First-principles data

formula; symmetry; system; experimental value; method; volume [Å³/atom]
hcp elemental cadmium; -; P = 1 GPa; Cd (P63/mmc) at ambient pressure: volume 21.59 Å³/atom (diffraction); PBEsol; 20.8
LaGa₂; P6/mmm, No. 191; -; volume 23.79 Å³/atom (diffraction); r2SCAN; 23.9
MgMn2As2; P-3m1; -; -; r2SCAN+rVV10; 19.2
FeS; I-4m2; -; FeS (P-62c): volume 15.08 Å³/atom (294 K, diffraction); r2SCAN; 18.8
NaAlGa; P4/nmm, No. 129; -; -; PET-MAD-S 1.6 (machine-learned potential); 21.4
potassium aluminium tetrafluoride; P4/mbm, No. 127; -; volume 13.04 Å³/atom (diffraction); r2SCAN+rVV10; 12.7
CaNi₂PtO₆; C2, No. 5; -; -; r2SCAN; 12.4
tetragonal SiS2; I-42d; -; volume 21.34 Å³/atom (diffraction); vdW-DF-cx; 21.4
Ge2Ga2Te5; P-3m1; +1% biaxial strain in the (0001) plane; -; rev-vdW-DF2; 27.4
Li₄TeI₂; P3̄m1, No. 164; -; -; r2SCAN+rVV10; 27.2
Cs₂Hg₃S₄; Ibam, No. 72; -; volume 29.19 Å³/atom (293 K, diffraction); r2SCAN+rVV10; 29.0
Si₅CGe₄; R3m, No. 160; uniaxial strain ∥ [0001]: +1%; -; PBEsol; 19.1
AuIn2; Fm-3m; -0.8% biaxial strain in the (001) plane; unstrained AuIn2 (Fm-3m): volume 22.91 Å³/atom (diffraction); PBEsol; 23.3
NiRh₃Al₄; Im3̄m, No. 229; -; -; PET-OMAD-S (machine-learned potential); 12.8
FeNi₃B₅; Cmcm, No. 63; -; -; r2SCAN; 7.8
c-boron nitride; -; uniaxial strain ∥ [110]: +1.2%; unstrained BN (F-43m): volume 5.91 Å³/atom (diffraction); non-SCC DFTB (tight binding); 6.4
CaYN₃; Cm, No. 8; -; -; r2SCAN; 13.7
Al₂NP; R3m, No. 160; -; -; r2SCAN+rVV10; 14.9
CsCl-type CaPd; Pm-3m; -; -; PET-MAD-S 1.6 (machine-learned potential); 21.4
RbOH; Cmc21; -; -; r2SCAN+rVV10; 15.2
Tl9Te7; I4/m; -; -; r2SCAN+rVV10; 32.0
SrAlBO4; P21/c; -; -; r2SCAN; 11.5
WMoGe₂Si₂; P4mm, No. 99; -; -; r2SCAN; 14.2
Ba₂Mn₃FeGe₄; P4₂/nnm, No. 134; -; -; r2SCAN; 22.0